Within HSE06, L10 MnPd (P4/mmm) (-0.5% biaxial strain in the (001) plane) is found to have a calculated bandgap of 0.0 eV.

Within r2SCAN, orthorhombic Y2Rh4Ge3 (#64) is found to have a calculated bandgap of 0.0 eV.

Within r2SCAN, orthorhombic La2GeSi3 (#69) is found to have a calculated bandgap of 0.0 eV.

SeOI2 (Pmmn) was studied in GW (G0W0@HSE06), where its calculated bandgap equals 2.2 eV.

Within SCAN, Cu3AgSn5 (I-4m2) is found to have a calculated bandgap of 0.0 eV.

tetragonal Ti2RhGa (#123) was studied in r2SCAN, where its calculated bandgap equals 0.0 eV.

Sr5Ca2Zn (Pbam) was studied in r2SCAN, where its calculated bandgap equals 0.0 eV.

TiAuInGa (Pmmm) was studied in r2SCAN+SOC, where its calculated bandgap equals 0.0 eV.

tetragonal KNaCdSnS4 (#82) was studied in HSE06, where its calculated bandgap equals 3.0 eV.

Within r2SCAN, monoclinic La4Y2Ge3Se3 (#8) is found to have a calculated bandgap of 0.0 eV.

tetragonal YRu2Cu2C (#123) (with the lattice vectors of YRu2Zn2C) was studied in r2SCAN, where its calculated bandgap equals 0.0 eV.

Within HSE06, tetragonal Ba4AgHgGeAs (#123) is found to have a calculated bandgap of 0.0 eV.

Within r2SCAN+rVV10, hexagonal CoIn6Bi2 (#189) is found to have a calculated bandgap of 0.0 eV.

trigonal Th2NAsO (#156) ((0001) plane strained biaxially by +1%) was studied in HSE06, where its calculated bandgap equals 1.6 eV.

Within GW (G0W0@HSE06), monoclinic TeS (#5) is found to have a calculated bandgap of 1.5 eV.

rhombohedral K4U3HfS8 (#166) was studied in HSE06, where its calculated bandgap equals 0.0 eV.

triclinic BaTi6O12 (#2) was studied in HSE06, where its calculated bandgap equals 1.3 eV.

Within HSE06, triclinic K2ScP2S7 (#2) is found to have a calculated bandgap of 3.2 eV.

triclinic C16H14N4O2 (#2) was studied in HSE06, where its calculated bandgap equals 2.1 eV.

LaYTa2O8 (P2) (+2.4% biaxial strain in the (001) plane) was studied in PBEsol, where its calculated bandgap equals 3.9 eV.

Within HSE06, FePO4·2H2O (P21/c) is found to have a calculated bandgap of 4.1 eV.

KBe2PH2 (Cmcm) was studied in HSE06, where its calculated bandgap equals 3.3 eV.

Within HSE06, triclinic AgGaCl3Br (#1) is found to have a calculated bandgap of 4.6 eV.

monoclinic MgZn2SeO6 (#15) was studied in HSE06, where its calculated bandgap equals 3.5 eV.

orthorhombic NiPS (#31) was studied in HSE06, where its calculated bandgap equals 0.0 eV.

orthorhombic PbZn2STe2 (#44) was studied in HSE06, where its calculated bandgap equals 1.5 eV.

Within HSE06, monoclinic VPO4 (#9) is found to have a calculated bandgap of 3.6 eV.

monoclinic TlLa(CO3)2 (#15) was studied in r2SCAN, where its calculated bandgap equals 4.9 eV.

Experiment gives unstrained HgSe (F-43m) a band gap of 0.0 eV (zero-gap material). Within HSE06, zinc-blende HgSe (#216) ((111) plane strained biaxially by -2%) is found to have a calculated bandgap of 0.0 eV.

Within LC-ωPBE, cubic Cs3OI (#221) is found to have a calculated bandgap of 6.6 eV.

orthorhombic B5O3N3 (#40) was studied in HSE06, where its calculated bandgap equals 5.8 eV.

When BaSiN2 (Cmce) is measured, the optical gap is 4.1 eV (roughly, at an unstated temperature). Within GW (G0W0@r2SCAN), orthorhombic BaSiN2 (#64) is found to have a calculated bandgap of 4.6 eV.